DFT results

1. VS2I2 (No. 2): r2SCAN+rVV10 sizes of spin moments (with spin-orbit coupling, V) 1.06 μB
2. Al2HfO5 (No. 63), missing oxygen atom, Wyckoff position 8f (0, 0.31, 0.56): r2SCAN with HSE06 band edges (remark: further charges may be stable) emission width at 300 K (hole capture at charge 0) 0.92 eV
3. Mg3ZnO4 (No. 8), nitrogen incorporated on the oxygen sublattice, under growth conditions most conducive to the defect, on the 2a site at (0.3, 0, 0.3): r2SCAN with HSE06 band edges formation energy with Fermi level in mid gap 2.92 eV
4. CdZnGe2P4 (No. 82), missing cadmium atom: r2SCAN with HSE06 band edges unpaired electrons (charge +1) 1, unpaired electrons (charge 0) 0.00, unpaired electrons (charge -2) 0.00
5. α-quartz silica, nitrogen incorporated on the oxygen sublattice neighboring carbon incorporated on the oxygen sublattice: HSE06 (remark: C_O–N_O(-1) has rearranged away from the named sites; C_O–N_O(-1) may not be converged) binding energy (positive if they attract) (C_O(0) + N_O(-1) → C_O–N_O(-1)) 1.15 eV
6. YTa7O19 (yttrium heptatantalate) (No. 188), +0.5% (0001) biaxial strain: PBEsol static permittivity 40.1
7. LaPd2As2 (No. 69): PET-OMAD-S (machine-learned potential) elastic Debye temperature 241.5 K; vs measured: LaPd2As2 (ThCr2Si2 type, collapsed tetragonal, I4/mmm): Debye temperature = 261 K (calorimetric)
8. C11H7N5 (No. 9): r2SCAN+rVV10 shifted to the HSE06 gap onset of direct absorption at 1 per μm 3.78 eV, calculated onset above band gap 0.07 eV, onset of direct absorption at 10 per μm 3.79 eV, direct absorption at 589 nm 0.00 per μm, efficiency of an ideal solar cell 0.5 μm thick by direct absorption 0.3 %
9. Rb4Ac3PuS8 (No. 166): r2SCAN+rVV10 mean Bader charge (Rb) 0.80 e, mean Bader charge (Ac) 2.06 e, mean Bader charge (Pu) 1.86 e, mean Bader charge (S) -1.40 e
10. CuBe2Cl6 (No. 15): r2SCAN+U+rVV10 mean Bader basin volume (Cu) 11.1 Å³, mean Bader basin volume (Be) 1.8 Å³, mean Bader basin volume (Cl) 29.2 Å³
11. Nb2AlC MAX phase (No. 194): r2SCAN+rVV10 energy of formation -0.60 eV/atom
12. BN (P-6m2), at 1.5 GPa: r2SCAN+rVV10 (remark: without LO-TO splitting) top optical phonon 1375 cm-1; vs measured: BN (hexagonal, AA' stacking, P63/mmc) at ambient pressure: highest zone-centre phonon = 1367 cm⁻¹ (infrared spectroscopy)
13. CaAgScSe3 (No. 11): r2SCAN mean electron mass 0.55 m_e
14. NaSr2WO6 (No. 14): r2SCAN field gradient Vzz (Na) -0.49 ×10²¹ V/m², field gradient's asymmetry (Na) 0.97, quadrupole coupling size (Na) 1.24 MHz, highest NQR line (Na) 0.712 MHz, field gradient Vzz (Sr) -3.55 ×10²¹ V/m², field gradient's asymmetry (Sr) 0.18
15. olivine-type Mg2GeSe4: r2SCAN+SOC valence spin splitting 0.00 meV, valence spin splitting coefficient α 0.00 eV Å, conduction spin splitting 0.00 meV, conduction spin splitting coefficient α 0.00 eV Å
16. luzonite-type In3GaAs4 (No. 215), carbon incorporated on the arsenic sublattice, Δμ at the growth limit of lowest defect ΔHf: r2SCAN+rVV10 with HSE06 band edges formation energy with Fermi level at valence band top (charge 0) 2.67 eV, formation energy with Fermi level at valence band top (charge -1) 2.69 eV
17. AgCd2AlS4 (No. 121): r2SCAN largest longitudinal e 0.37 C/m², largest longitudinal d 6.9 pC/N, largest shear d 13.8 pC/N, size of hydrostatic d 0.0 pC/N, largest longitudinal g 86.7 mV m/N, largest thickness coupling k2 1.7 %
18. Ni2In-type Cu2In: r2SCAN width of hyperbolic range 0.00 eV, mean interband ε2 from 800 to 2500 nm 13
19. Ra3V2S8 (No. 166): r2SCAN+rVV10 energy of formation -1.69 eV/atom
20. In6Ga2TeSe7, nanosheet: HSE06 (remark: doubtful) ionization energy 6.28 eV
21. MgV4O8 (No. 6): r2SCAN+U shifted to the HSE06 gap refractive index at 589 nm (along b) 3.19, refractive index at 589 nm (at 38° from a) 3.33, refractive index at 589 nm (at 39° from c) 3.93
22. Pd4Au3Al (No. 139): PBEsol lowest optical phonon at the zone centre (negative if imaginary) 88.73 cm⁻¹, resistivity from phonons at 300 K (in the basal plane) 5.791 μΩ cm, resistivity from phonons at 300 K (along c) 6.515 μΩ cm, electron-phonon coupling constant λ 0.090, electrons' mean free path at 300 K 38.23 nm
23. Fm-3m Al(111) on I-42d AgAlTe2(110): r2SCAN+rVV10 shortest distance across 2.62 Å, interface dipole -0.49 eV
24. Ca3Zn5S5Se3 (P3m1): LDA energy of formation -1.15 eV/atom